Calculated properties

The (0 0 1) face of tetragonal CuGa2S4 [P-42m] (terminated by 2 S, with 2 Ga beneath) was studied in r2SCAN, where its work function equals 6.39 eV.

Zn2B6Sb5 [C2/m] (no spin) was studied in r²SCAN+rVV10, where its mass per unit volume equals 5.64 g cm⁻³, its E_coh per atom equals 4.23 eV per atom and its DOS at the Fermi level equals 0.064 per eV per atom.

Electron transport in hexagonal Pd2Si [P-62m] was studied in r²SCAN+SOC (remark: The undoped crystal's own electrons and holes change the coefficient by 10 μV/K or more up to 10²¹ per cm³ at 300 K, up to 10²¹ at 600 K and up to 10²¹ at 900 K, and the second set's often at heavier doping and lower temperature too. Those values, of which some even have their sign reversed, hang on the overlap, and on giving electrons and holes the same relaxation time. HSE06 gives these bands no gap), where its thermopower at 300 K for a doping level of 1e+18 cm⁻³ equals 5 uV/K, its thermopower at 300 K for a doping level of 1e+19 cm⁻³ equals 5 uV/K, its thermopower at 300 K for a doping level of 1e+20 cm⁻³ equals 5 uV/K and its thermopower at 300 K for a doping level of 1e+21 cm⁻³ equals 6 uV/K.

A neutral vanadium monovacancy (v_V) in brannerite-type MgV2O6 [C2/m] (V-rich) was studied in r2SCAN, where its ΔEf equals 11.79 eV.

Experimentally, Ta2O5 (phase not stated) has a surface electron affinity of 3.3 eV. Within HSE06, the (1 0 2) face of orthorhombic Ta2O5 [Pmma] (terminated by half a layer of TaO, with O beneath, from the bulk band edges) is found to have a CBM depth below vacuum of 3.38 eV.

tetragonal KAg2SbS4 [I-42m] was studied in r²SCAN+rVV10, where its me* (DOS) equals 0.26 m_e, its effective conduction band density of states (300 K) equals 3.4e+18 cm⁻³, its energy offset of the second conduction band from the first equals 2.02 eV, its mh* equals 0.59 m_e, its valence-band density-of-states effective mass equals 0.59 m_e and its effective density of states in the valence band at 300 K equals 1.1e+19 cm⁻³.

cubic Ba3InO [Pm-3m] was studied in HSE06, where its calculated energy band gap equals 0.00 eV.

rhombohedral LaIrAs2 [R-3m] was studied in r2SCAN, where its formation energy per atom equals -1.05 eV per atom.

Within DD-r²SCANH with spin-orbit coupling, rhombohedral ZnSnF6 [R-3] is found to have a calculated energy band gap of 9.95 eV.

orthorhombic TaTiCo3Al3 [Pmm2] was studied in PBEsol, where its formation energy per atom equals -0.27 eV per atom.

Experiment gives Ba3Cd2Sb4 (C2/m) a volume of 34.31 Å³/atom (120 K, diffraction). Within r²SCAN+rVV10, monoclinic Ba3Cd2Sb4 [C2/m] is found to have a mean atomic volume of 34.8 Å3/atom.

rhombohedral CaCuTi(PO4)3 [R3c] was studied in r2SCAN, where its convex hull distance ΔE_hull equals 48 meV/atom, its E_coh per atom equals 5.52 eV per atom and its mass per unit volume equals 3.20 g cm⁻³.

Within r²SCAN+rVV10, Sr4PtAsO [I4mm] is found to have a mean atoms-in-molecules (AIM) charge on Sr of 1.38 e, a mean atoms-in-molecules (AIM) charge on Pt of -2.00 e, a mean atoms-in-molecules (AIM) charge on As of -2.01 e and a mean atoms-in-molecules (AIM) charge on O of -1.53 e.

In the lab, ZnSnP2 (I-42d) shows a formation enthalpy of -86.6 kJ/mol. Within PBE+D3, chalcopyrite ZnSnP2 [I-42d] is found to have a formation energy per atom of -0.17 eV per atom.

Within HSE06+BSE, C3H12AlN [R3m] (+1.2% biaxial strain in the (11-20) plane) is found to have a binding energy of the lowest zero-momentum exciton of 2.089 eV, a spectral position of the lowest-energy bright exciton of 4.707 eV and a refractive index at λ = 589 nm from the Bethe–Salpeter equation of 1.702.

Within PBEsol, LaCu3 [R-3m] is found to have a near-Fermi-level density of states (DOS, window half-width ≈ 0.2 eV) of 0.618 states/eV per atom, an average band velocity magnitude at EF of 4.249 10⁵ m/s, a Voigt–Reuss–Hill shear modulus of 30.32 GPa, a VRH Young's modulus of 81.39 GPa, an elastic stiffness c11 of 155.1 GPa and an elastic stiffness c12 of 69.62 GPa.

tetragonal Ti5GaSb2 [I4/mcm] was studied in r2SCAN, where its density of electronic states at εF equals 0.65 per eV per atom.

Within r²SCAN+D3(BJ), monoclinic ordered Hf0.5Zr0.5SeTe [Pm] (remark: without LO-TO splitting) is found to have a top zone-centre optical mode of 229 cm^-1.

The (0 1 0) face of orthorhombic KBaFeO3 [Cmce] (K-terminated, with O beneath) was studied in r²SCAN+U, where its shift of the outer K atoms toward the vacuum, relative to the slab midplane equals -0.09 Å.

Co4ZnGa3 [R-3m] was studied in r2SCAN, where its total magnetic moment per atom equals 0.00 μB per atom.

Within r2SCAN, hexagonal La6NiGe2 [P-62m] is found to have a Ge quadrupolar coupling constant CQ (absolute value) of 6.77 MHz and a highest nuclear quadrupole resonance frequency of germanium of 1.13 MHz.

In the lab, SiO2 (P42/mnm) shows a volume of 7.75 Å³/atom (diffraction). stishovite (SiO2) was studied in PBE0, where its mean atomic volume equals 7.8 Å3/atom.

Ba2Pd4Bi3As [P-4m2] was studied in r²SCAN+rVV10, where its real dielectric function ε1(633 nm) equals -4.6 and its imaginary relative permittivity (2nk) at 633 nm equals 8.1.

tetragonal Nb7Au [P4/mmm] was studied in r2SCAN, where its color coordinate L* equals 84, its color coordinate a* equals -1, its CIELAB b* (+ yellow, − blue) equals 7 and its C*ab equals 8.